FeWP$_{8}$ in P$\bar{3}$1c, No. 163; r²SCAN; energy above hull: 66 meV/atom; cohesive energy: 4.23 eV/atom; states at Fermi level: 0.16 per eV per atom; unenhanced Sommerfeld coefficient: 3.8 mJ/(mol K²); density: 5.63 g/cm³; formation energy with spin-orbit coupling: -0.256 eV/atom
chalcopyrite InCuS$_{2}$ in I$\bar{4}$2d, No. 122; r²SCAN; isochoric heat capacity (50 K): 30.8 J/(mol K); isochoric heat capacity (100 K): 57.2 J/(mol K); isochoric heat capacity (200 K): 83.2 J/(mol K); isochoric heat capacity (298 K): 91.6 J/(mol K); isochoric heat capacity (600 K): 97.6 J/(mol K); isochoric heat capacity (1000 K): 98.8 J/(mol K)
AlZnV$_{6}$ in Amm2, No. 38; r²SCAN; energy above hull: 28 meV/atom; cohesive energy: 4.27 eV/atom; states at Fermi level: 0.74 per eV per atom; unenhanced Sommerfeld coefficient: 13.92 mJ/(mol K²); density: 5.91 g/cm³
t-VLaO$_{4}$; r²SCAN; vibrational entropy (50 K): 9.6 J/(mol K); vibrational entropy (100 K): 34.8 J/(mol K); vibrational entropy (200 K): 86.4 J/(mol K); vibrational entropy (298 K): 127.8 J/(mol K); vibrational entropy (600 K): 216.0 J/(mol K); vibrational entropy (1000 K): 288.0 J/(mol K)
Pt$_{3}$Mo$_{5}$ in Cmmm, No. 65; r²SCAN; energy above hull: 63 meV/atom; cohesive energy: 5.85 eV/atom; states at Fermi level: 0.66 per eV per atom; unenhanced Sommerfeld coefficient: 12.56 mJ/(mol K²); density: 14.48 g/cm³; formation energy with spin-orbit coupling: -0.197 eV/atom
Ni$_{2}$P in P$\bar{6}$2m, No. 189; r²SCAN; volume at 300 K: 11.07 Å³/atom; density at 300 K: 7.42 g/cm³; static bulk modulus: 206 GPa; bulk modulus at 0 K: 201 GPa; bulk modulus at 300 K: 192 GPa; heat capacity at constant pressure at 300 K: 71.1 J/(mol K); vs observed: volume = 11.17 Å³/atom (diffraction), density = 7.33 g/cm³ (hexagonal, theoretical density), heat capacity = 64.81 J/(mol K) (298 K)
Au$_{7}$In$_{3}$ with tin occupying 4 out of 18 indium sites; r²SCAN; volume change on forming from the elements: -3.56 %; heat of formation: -0.1407 eV/atom; energy above competing phases: 0.0175 eV/atom
SnP15 in P-1; r2SCAN+rVV10; energy above hull: 58 meV/atom; cohesive energy: 3.50 eV/atom; states at Fermi level: 0.12 per eV per atom; unenhanced Sommerfeld coefficient: 4.6 mJ/(mol K²); density: 2.84 g/cm³; formation energy with spin-orbit coupling: 0.047 eV/atom
Pt$_{5}$MnSc$_{6}$ in Immm, No. 71; r²SCAN; energy above hull: 26 meV/atom; cohesive energy: 5.77 eV/atom; states at Fermi level: 0.54 per eV per atom; unenhanced Sommerfeld coefficient: 15.4 mJ/(mol K²); density: 9.98 g/cm³; formation energy with spin-orbit coupling: -1.097 eV/atom
Ni$_{15}$MnGe$_{4}$ in P4/mmm, No. 123; r²SCAN; energy above hull: 9 meV/atom; cohesive energy: 4.65 eV/atom; states at Fermi level: 0.56 per eV per atom; unenhanced Sommerfeld coefficient: 26.2 mJ/(mol K²); density: 9.19 g/cm³
GaPd$_{9}$Hf$_{2}$ in P4/mmm, No. 123; r²SCAN; energy above hull: 1 meV/atom; cohesive energy: 5.14 eV/atom; states at Fermi level: 0.21 per eV per atom; unenhanced Sommerfeld coefficient: 6.0 mJ/(mol K²); density: 12.42 g/cm³; formation energy with spin-orbit coupling: -0.766 eV/atom
Sr2Rh3Sb4 in Fmmm; r²SCAN; energy above hull: 122 meV/atom; cohesive energy: 4.04 eV/atom; states at Fermi level: 0.42 per eV per atom; unenhanced Sommerfeld coefficient: 8.82 mJ/(mol K²); density: 7.43 g/cm³; formation energy with spin-orbit coupling: -0.691 eV/atom
AlB$_{3}$P$_{4}$ in Cm, No. 8; r²SCAN; mean linear thermal expansion coefficient at 300 K: 3.035 10⁻⁶/K; mean Grüneisen parameter at 300 K: 0.604; heat capacity at constant pressure at 300 K: 134.80 J/(mol K); entropy at 298.15 K: 105.52 J/(mol K)
Rh3In2S2 in R-3m; PBEsol+DMFT; electronic heat capacity coefficient γ: 8.120 mJ/(mol K²)
GaMgY$_{2}$ in P4/mmm, No. 123; r²SCAN; energy above hull: 57 meV/atom; cohesive energy: 3.60 eV/atom; states at Fermi level: 0.50 per eV per atom; unenhanced Sommerfeld coefficient: 4.72 mJ/(mol K²); density: 4.53 g/cm³
NiLiNa$_{2}$H$_{6}$ in Fm$\bar{3}$m, No. 225; PBEsol+DMFT; electronic heat capacity coefficient γ: 6.54 mJ/(mol K²)
Zr8C3N4 in C2/m; r²SCAN; energy above hull: 24 meV/atom; cohesive energy: 7.33 eV/atom; states at Fermi level: 0.18 per eV per atom; unenhanced Sommerfeld coefficient: 6.1 mJ/(mol K²); density: 6.82 g/cm³
BiInCoLa$_{4}$ in Cmcm, No. 63; r²SCAN; energy above hull: 44 meV/atom; cohesive energy: 4.16 eV/atom; states at Fermi level: 0.65 per eV per atom; unenhanced Sommerfeld coefficient: 10.71 mJ/(mol K²); density: 6.92 g/cm³; formation energy with spin-orbit coupling: -0.566 eV/atom
AlGaZn in C2/m, No. 12; r²SCAN; energy above hull: 60 meV/atom; cohesive energy: 2.57 eV/atom; states at Fermi level: 0.33 per eV per atom; unenhanced Sommerfeld coefficient: 2.31 mJ/(mol K²); density: 5.51 g/cm³
Al$_{2}$Pd$_{9}$Sb in P4/mmm, No. 123; r²SCAN; energy above hull: 37 meV/atom; cohesive energy: 4.43 eV/atom; states at Fermi level: 0.63 per eV per atom; unenhanced Sommerfeld coefficient: 17.8 mJ/(mol K²); density: 10.41 g/cm³; formation energy with spin-orbit coupling: -0.536 eV/atom
Y2S3 in Pnma; r²SCAN; vibrational entropy (50 K): 10.0 J/(mol K); vibrational entropy (100 K): 40.5 J/(mol K); vibrational entropy (200 K): 101.0 J/(mol K); vibrational entropy (298 K): 144.5 J/(mol K); vibrational entropy (600 K): 228.0 J/(mol K); vibrational entropy (1000 K): 290.5 J/(mol K)
MoAs in P-6m2; r²SCAN; energy above hull: 38 meV/atom; cohesive energy: 4.52 eV/atom; states at Fermi level: 0.42 per eV per atom; unenhanced Sommerfeld coefficient: 1.96 mJ/(mol K²); density: 8.79 g/cm³
RhSr$_{3}$LiO$_{6}$ in R$\bar{3}$c, No. 167; r²SCAN; energy above hull: 0.0 meV/atom; cohesive energy: 4.98 eV/atom; states at Fermi level: 0.20 per eV per atom; unenhanced Sommerfeld coefficient: 5.3 mJ/(mol K²); density: 5.27 g/cm³
Cr$_{2}$B in I4/mcm, No. 140; PBEsol+DMFT; electronic heat capacity coefficient γ: 8.262 mJ/(mol K²); vs observed: Cr2B (Fddd): Sommerfeld coefficient = 11.1 mJ/(mol K²) (from 2 to 10 K, from the heat capacity, on a polycrystal)
Ta$_{4}$HfIn$_{4}$Ba$_{7}$O$_{24}$ in R3m, No. 160; r2SCAN, harmonic; ratio of the lowest phonon gap's upper edge to its lower (1 if there is no gap) by r2SCAN: 1.09; zero-point energy by r2SCAN: 53.6 meV per atom; vibrational entropy at 298 K by r2SCAN: 1012 J/(mol K)
acetic acid (C$_{2}$H$_{4}$O$_{2}$) in Pna2$_{1}$, No. 33; r2SCAN+rVV10; isochoric heat capacity (50 K): 24.0 J/(mol K); isochoric heat capacity (100 K): 44.0 J/(mol K); isochoric heat capacity (200 K): 62.4 J/(mol K); isochoric heat capacity (298 K): 78.4 J/(mol K); isochoric heat capacity (600 K): 120.8 J/(mol K); isochoric heat capacity (1000 K): 152.8 J/(mol K)
Mg$_{2}$Te$_{3}$O$_{8}$ in C2/c, No. 15; r²SCAN; vibrational entropy (50 K): 21 J/(mol K); vibrational entropy (100 K): 70 J/(mol K); vibrational entropy (200 K): 173 J/(mol K); vibrational entropy (298 K): 261 J/(mol K); vibrational entropy (600 K): 456 J/(mol K); vibrational entropy (1000 K): 614 J/(mol K)
Cu$_{2}$Pd$_{5}$Fe in Fmm2, No. 42; r²SCAN; energy above hull: 66 meV/atom; cohesive energy: 4.21 eV/atom; states at Fermi level: 0.55 per eV per atom; unenhanced Sommerfeld coefficient: 10.32 mJ/(mol K²); density: 10.66 g/cm³
C$_{10}$H$_{8}$O$_{6}$Zn in C2/c, No. 15; r2SCAN+rVV10; vibrational entropy (50 K): 35 J/(mol K); vibrational entropy (100 K): 90 J/(mol K); vibrational entropy (200 K): 195 J/(mol K); vibrational entropy (298 K): 285 J/(mol K); vibrational entropy (600 K): 518 J/(mol K); vibrational entropy (1000 K): 750 J/(mol K)
Ag4SiO4 in P42/n; r²SCAN; isochoric heat capacity (50 K): 71.1 J/(mol K); isochoric heat capacity (100 K): 107.1 J/(mol K); isochoric heat capacity (200 K): 152.1 J/(mol K); isochoric heat capacity (298 K): 177.3 J/(mol K); isochoric heat capacity (600 K): 207.9 J/(mol K); isochoric heat capacity (1000 K): 217.8 J/(mol K)
FeNi3Cu4 in C2/m; r²SCAN; energy above hull: 91 meV/atom; cohesive energy: 4.25 eV/atom; states at Fermi level: 0.56 per eV per atom; unenhanced Sommerfeld coefficient: 10.64 mJ/(mol K²); density: 9.06 g/cm³
Hf2MoAg in P4/mmm; PBEsol+DMFT; electronic heat capacity coefficient γ: 7.696 mJ/(mol K²)